Calculated properties

Formula  Space group  Case  Theory  Remark  Volume [Å³ per atom]  lab value
LaAuCdGe2  I-4m2  -  r2SCAN+D3(BJ)-ATM  -  21.5  -
orthorhombic rubidium mercury tin telluride (RbHgSnTe₃)  Cmcm  -  r2SCAN+rVV10  -  34.3  -
chalcopyrite ZnSiP2  I-42d  -1% biaxial strain in the (100) plane  DFT-PBEsol  -  18.5  -
triclinic C₇H₁₂ClNO₃S  P-1  -  r2SCAN+rVV10  -  9.7  -
CrB-type SrSi  Cmcm  -  optB86b-vdW  -  27.1  volume = 27.64 Å³/atom (diffraction)
Mg3Zn3S2Se4  Cm  -  PET-MAD-S 1.6 (machine-learned potential)  -  23.3  -
L10 NiPt  P4/mmm  -1.2% biaxial strain in the (100) plane  PET-OMat-S (machine-learned potential)  -  13.2  -
trigonal Y-Zr-Ag compound Y₂ZrAg₃  P-3m1  -  PET-OMat-S (machine-learned potential)  -  22.9  -
2H-SiC  -  -  r2SCAN+rVV10  -  10.3  volume = 10.34 Å³/atom (diffraction)
monoclinic cesium barium lead telluride (Cs₂BaPb₂Te₄)  C2/m  -  MACE-MPA-0+D3(BJ) (machine-learned potential)  -  43.5  -
LiPd2Be  Fm-3m  -  DFT-r2SCAN  -  11.7  -
cubic Ca-Cu compound Ca₆Cu₂₃  Fm-3m  -  DFT-r2SCAN  -  15.4  -
monoclinic lanthanum nickel silicide (La₂NiSi)  P2₁/m  -  DFT-r2SCAN  -  25.1  -
ZnAl3O5  P-1  -  DFT-r2SCAN  -  9.0  -
monoclinic magnesium tantalum antimonide (Mg₂Ta₁₃Sb₂₀)  C2/m  without spin polarization  r2SCAN+rVV10  -  22.0  -
monoclinic strontium carbide (SrC₃)  Pm  -  r2SCAN+rVV10  -  15.6  -
TiSn2O6  P-31m  -  rigid-ion Morse (force field)  -  11.3  -
orthorhombic molybdenum phosphide (MoP₂)  Cmc2₁  -1.5% [100] uniaxial strain  DFT-HSE06  -  14.3  -
tetragonal Mn₂IrCo₂PdGa₂  P-4m2  pressurized to 2 GPa  DFT-r2SCAN  -  12.9  -
SrAgPdGe2  I-4m2  -  DFT-PBEsol  -  20.0  -
triclinic vanadium tungsten molybdenum oxide (V₄W₃MoO₂₂)  P1  -  r2SCAN+rVV10  -  12.7  -
orthorhombic lead tin sulfide (Pb₃SnS₄)  Pmm2  -  PET-OMAD-S (machine-learned potential)  -  25.3  -
orthorhombic Ca-Pt-Al compound CaPt₂Al  Pmmn  -  DFT-r2SCAN  -  20.2  -
tetragonal barium magnesium gold silicide (BaMgAuSi₂)  I-4m2  -  DFT-PBEsol  -  21.4  -
tetragonal Nb-Fe-Pt compound NbFe₄Pt₅  P4/mmm  -  DFT-r2SCAN  -  14.4  -
tetragonal Ca-Ir-Sn compound Ca₂IrSn₈  P4/mmm  -  DFT-r2SCAN  -  25.2  -
monoclinic rubidium lead protactinium selenide (Rb₃Pb₂PaSe₆)  C2/m  -  r2SCAN+rVV10  -  32.3  -
triclinic PuHCl₃  P-1  -  r2SCAN+rVV10  -  23.2  -
monoclinic Na₂LiAgBe₄Sb₄  C2/m  -  DFT-r2SCAN  doubtful: this method may have relaxed the cell to another structure than the given one  21.2  -
Na2SnCl4  Cmmm  -  DFT-PBEsol  -  26.4  -
cubic aluminum nitride (AlN)  F-43m  pressurized to 9 GPa  DFT (LDA)  -  9.8  AlN (P63mc) at ambient pressure: volume = 10.43 Å³/atom (diffraction)
triclinic CdP₄O₁₁  P-1  -  DFT-r2SCAN  -  13.6  -